HSE06 hybrid DFT run on BaFI in P-6m2 finished: computed band gap = 4.53 eV
r2SCAN meta-GGA run on Y3Ga4 in Cmcm finished: intraband plasma frequency = 2.58 eV, RMS Fermi velocity = 3.39 ×10⁵ m/s, bulk resistivity × electron mean free path = 27.3 ×10⁻¹⁶ Ω m², ħω_p,min = 1.81 eV, ω_p,max = 3.32 eV, best-axis ρλ = 18.1 ×10⁻¹⁶ Ω m²
r²SCAN+U run on MnH2Se2O8 in P21/c finished: incompressibility = 27 GPa
r²SCAN+rVV10 run on Ba2SbTe5 in I4mm finished: density of states at the Fermi level with spin-orbit coupling = 0.26 per eV per atom
r2SCAN meta-GGA run on K2Pb(BO3)2 in R-3m finished: energy above the hull (EAH) = 35 meV per atom, cohesive energy (E_coh) = 5.11 eV atom⁻¹, crystal density = 4.61 g/cc, heat of formation with spin-orbit effects included = -2.003 eV atom⁻¹
r²SCAN+rVV10, harmonic run on Ag2CuSbTe4 in I-42m, element: Te finished: lowest zone-centre optical mode frequency calculated with r2SCAN (negative if imaginary) = 34 1/cm, frequency of the top phonon branch at Γ at the r2SCAN level, ignoring LO-TO splitting = 175 1/cm, min. cell-doubling phonon freq. (r2SCAN, imaginary as negative) = 21 1/cm, max. imag. phonon freq. (r2SCAN, listed as negative, 0 if none) = 0 1/cm, highest phonon frequency calculated with r2SCAN = 178 1/cm, first moment of the normalized r2SCAN phonon density of states = 103 1/cm
r2SCAN meta-GGA run on Se0.65Ge0.3As0.05 glass (remark: a learned potential made the glass) finished: static relative permittivity ε_r = 9.106
r2SCAN meta-GGA run on Ti4Cu3 in I4/mmm finished: average volume per atom = 14.6 A^3/atom
r2SCAN meta-GGA run on Mg2Rh5B2As in P4/mbm finished: unscreened Drude plasma frequency ħω_p = 2.79 eV, minimum unscreened plasma energy over polarizations = 2.51 eV, energy of the lowest plasmon mode = 21.13 eV, solar absorptance α_s (opaque) = 46 %, daylight transmission at 10 nm thickness = 24 %, width of the photon-energy range with hyperbolic dispersion = 0.00 eV
r2SCAN meta-GGA run on MnFe6Ge6 in P6/mmm finished: mean net atomic charge of Mn from Bader analysis = 0.84 e, mean net atomic charge of Fe from Bader analysis = 0.14 e, mean net atomic charge of Ge from Bader analysis = -0.28 e
r2SCAN meta-GGA run on Y3SeS2 in P-3m1 finished: product of resistivity and electron mean free path along the c direction = 13.84 10⁻¹⁶ Ω m²
GGA-PBEsol run on Pd2MnSn in Fm-3m finished: Mn spin moment = 3.85 μB [experiment: ordered moment 4.2 μB (for Mn)]
HSE06 hybrid DFT run on C12H7Br3O in P-1 finished: computed E_g^dir = 4.48 eV, computed fundamental gap including spin–orbit effects = 4.43 eV
r²SCAN+rVV10 run on C4H6AgN3O3S in P-1 finished: average volume per atom = 10.4 A^3/atom [experiment: volume 11.33 Å³/atom (296 K, diffraction)]
r²SCAN+rVV10 run on CsMgPuS3 in Cmcm finished: total magnetic moment per atom = 0.00 μ_B/atom
r2SCAN meta-GGA run on BaMgZn2Al in I-4m2 finished: mean net atomic charge of Ba from Bader analysis = 1.17 e, mean net atomic charge of Mg from Bader analysis = 1.34 e, mean net atomic charge of Zn from Bader analysis = -1.21 e, mean net atomic charge of Al from Bader analysis = -0.08 e
r²SCAN+rVV10 run on Y3In3TiS8 in R-3m (remark: without LO-TO splitting) finished: highest-frequency Γ mode without LO–TO splitting = 293 1/cm
HSE06 hybrid DFT run on Bi2MgS4 in C2/m, (31-2) facet, S termination above Bi, from the bulk band edges finished: E_vac − E_CBM = 3.29 eV
r²SCAN+U, with HSE06's ε∞ run on manganese orthoborate in Pnnm finished: static relative permittivity = 10.1
r2SCAN meta-GGA run on FeRuRh6 in P4/mmm finished: Rh–Rh nearest-neighbor distance = 2.67 angstrom, NN Ru–Rh separation = 2.67 angstrom, NN Fe–Rh separation = 2.68 angstrom
r2SCAN meta-GGA run on B2 CaPd, (111) facet, half a layer of Pd termination above Ca finished: Pd surface-atom displacement along the outward normal, referenced to the slab center = -0.54 angstrom
r²SCAN+rVV10 shifted to the HSE06 gap run on Cs2LaNdSe4 in P2/m (remark: 4f levels left out) finished: computed E_onset − E_g = 0.35 eV, direct optical absorption onset E_onset at 10 μm⁻¹ = 3.25 eV, absorption coefficient at 589 nm from direct transitions = 0.00 per μm, theoretical maximum power conversion efficiency of a 0.5 μm thick solar cell from direct absorption = 3.7 %
r2SCAN meta-GGA run on PtSbSe in P213, (110) facet, Se termination above Pt2SbSe finished: Se surface-atom displacement along the outward normal, referenced to the slab center = -0.26 angstrom
r²SCAN+U run on Ca6VMo5O24 in P-1 (remark: the magnetic order is undecided) finished: total magnetic moment per atom = 0.03 μ_B/atom